DFT results

Task: estimate the r²SCAN+rVV10 result for InBF4 (Pnma).
Answer: calculated minimum direct energy gap 4.55 eV

Q: What does r²SCAN+U give for CsFe3O4 (P-42c)?
A: The calculated minimum direct energy gap is 1.47 eV.

Q: What does HSE06 hybrid DFT give for monoclinic ZnMn₂As₂ (Cm, monoclinic)?
A: The calculated minimum direct energy gap is 1.11 eV.

In the lab, NaBiW2O8 (alloy, I41/a) shows a band gap of 3.5 eV (300 K, optical transmission).
Q: What does r2SCAN meta-GGA give for tetragonal sodium bismuth tungstate (I-4, tetragonal)?
A: The calculated minimum direct energy gap is 3.90 eV.

Task: estimate the r²SCAN+D3 result for SiH4 (I-42m).
Answer: calculated minimum direct energy gap 7.28 eV

Task: estimate the r2SCAN meta-GGA result for trigonal PtKRbC₂ (P-3m1, trigonal).
Answer: calculated minimum direct energy gap 1.19 eV

Task: estimate the HSE06 hybrid DFT result for Tl2ScInSe4 (I-42m).
Answer: calculated minimum direct energy gap 1.39 eV

Q: What does HSE06 hybrid DFT give for rhombohedral bismuth cobaltite (R-3, rhombohedral)?
A: The calculated minimum direct energy gap is 3.34 eV.

Measurements on ZnGeAs2 (I-42d) find a band gap of 1.15 eV (chalcopyrite, at Γ) and a density of 5.32 g/cm³ (chalcopyrite).
Task: estimate the HSE06 hybrid DFT result for chalcopyrite ZnGeAs2 (I-42d).
Answer: calculated minimum direct energy gap 0.98 eV, D_calc 5.25 g/cm3 and decomposition energy (negative if stable) -55 meV atom⁻¹

Task: estimate the HSEsol result for monoclinic Ge₃SeS₅ (Cc, monoclinic).
Answer: calculated minimum direct energy gap 3.15 eV, D_calc 3.20 g/cm3 and decomposition energy (negative if stable) 4 meV atom⁻¹

In experiments on InYBa2Te5 (Cmc21), the band gap is 1.36 eV (powder, diffuse reflectance).
Task: estimate the HSE06 hybrid DFT result for orthorhombic InYBa₂Te₅ (Cmc2₁, orthorhombic).
Answer: calculated minimum direct energy gap 1.40 eV

Task: estimate the r2SCAN meta-GGA result for orthorhombic WSc₂O₆ (P2₁2₁2, orthorhombic).
Answer: calculated minimum direct energy gap 3.49 eV